Computed values

[r2SCAN+rVV10] rock-salt SrTe [Fm-3m]: bulk modulus = 37 GPa; vs expt.: bulk modulus 40 GPa (powder, high-pressure X-ray diffraction)
[HSE06] CrB-type zirconium monosilicide, +2.4% strain along the [010] axis, no transverse cell relaxation (remark: without LO-TO splitting): top optical phonon = 392 cm-1
[r2SCAN] Be16BC7 [R-3m]: bulk modulus = 198 GPa
[HSE06] AuI3La4O4 [Amm2, #38]: theoretical layer band gap = 3.03 eV
[r2SCAN] CMnMoSi2Y2 [Cm, #8]: elastic constant (C11) = 234 GPa, elastic constant (C12) = 81.3 GPa, elastic constant (C13) = 56.1 GPa, elastic constant (C22) = 160 GPa, elastic constant (C23) = 92.6 GPa, elastic constant (C33) = 203 GPa
[r2SCAN+rVV10] Tl(0001) on Ta2O5(100) (B-type pentoxide structure): spacing = 2.60 Å
[HISS] intermetallic Nb2MoPd [P4/mmm, #123]: lowest optical phonon at the zone centre (negative if imaginary) = 133.9 cm⁻¹
[r2SCAN+U] Cu3F3O4P [R3, #146]: largest spin moment within a sphere = 0.74 μB
[r2SCAN+rVV10] C6H4CuN2O10 [C2/c, #15]: energy above hull = 464 meV/atom, cohesive energy = 4.82 eV/atom, density = 2.47 g/cm³
[PET-OMAD-S (machine-learned potential)] Ti5Cu3Al2 [P3m1], neutral Al-on-Cu antisite (site 3 of 3), 40-atom cell, from the pure elements: defect formation energy = -0.26 eV
[r2SCAN] intermetallic Pr3Sn5 [Cmcm, #63]: states at the Fermi level = 0.64 per eV per atom
[r2SCAN+rVV10] intermetallic In3GaBi [P2_1/m, #11]: resistivity times mean free path along worst axis = 21.7 ×10⁻¹⁶ Ω m²
[r2SCAN with HSE06 band edges] cadmium aluminum molybdenum oxide (Cd4Al6MoO16) [I-43m, #217], point defect H_i, growth conditions giving the lowest defect formation energy: formation energy with Fermi level at valence band top (charge +1) = -2.62 eV, formation energy with Fermi level at valence band top (charge -1) = 5.75 eV
[r2SCAN+rVV10] C3H4AgN3 [Pna2_1, #33]: field gradient Vzz (Ag) = 23.9 ×10²¹ V/m², field gradient's asymmetry (Ag) = 0.10
[r2SCAN+rVV10] Ti5Si3 (0001) [P6_3/mcm]/HfO2 (111) [Fm-3m]: shortest distance across = 1.96 Å, interface dipole = -0.772 eV
[MS2] spinel cobalt(II,III) sulfide: energy of formation = -0.60 eV/atom; vs expt.: formation enthalpy -347.5 kJ/mol (linnaeite, 298 K)
[r2SCAN] cobalt nickel indium boride (CoNi2InB) [P4/mmm, #123]: colour CIELAB (L*) = 74, colour CIELAB (a*) = 1, colour CIELAB (b*) = 3, colour CIELAB (C*) = 3
[r2SCAN] Rb2BaCr2O8 [R-3m], neutral Rb vacancy, Rb-rich: unrelaxed formation energy = 6.09 eV, change of net moment = 1 μB
[r2SCAN] Y12Cr5C15 [P-62m]: mean Bader basin volume (Y) = 14.8 Å³, mean Bader basin volume (Cr) = 15.0 Å³, mean Bader basin volume (C) = 15.6 Å³
[r2SCAN with HSE06 band edges] orthorhombic perovskite potassium calcium trifluoride, point defect Ca_i, growth conditions giving the lowest defect formation energy (remark: further charges may be stable): formation energy with Fermi level at valence band top (charge +2) = -11.06 eV
[r2SCAN] magnesium boronitride(110) [P4/mmm, #123], top layer Mg3BN3, then Mg3BN3: surface energy = 0.82 J/m2
[HSE06] manganese vanadium selenide (MnVSe3) [Pm, #6]: largest spin moment on one atom = 4.028 μB
[r2SCAN+rVV10] ordered Cd0.6Zn0.4Te0.2Se0.8 [Imm2, #44]: field gradient Vzz (Zn) = -0.61 ×10²¹ V/m², field gradient's asymmetry (Zn) = 0.12, quadrupole coupling size (Zn) = 1.81 MHz, highest NQR line (Zn) = 0.541 MHz, field gradient Vzz (Te) = -12.0 ×10²¹ V/m², field gradient's asymmetry (Te) = 0.27
[r2SCAN] ruthenium zirconium silicide (Ru2ZrSi) [Cmcm, #63]: nearest neighbours (Ru–Si) = 2.43 Å, nearest neighbours (Zr–Si) = 2.80 Å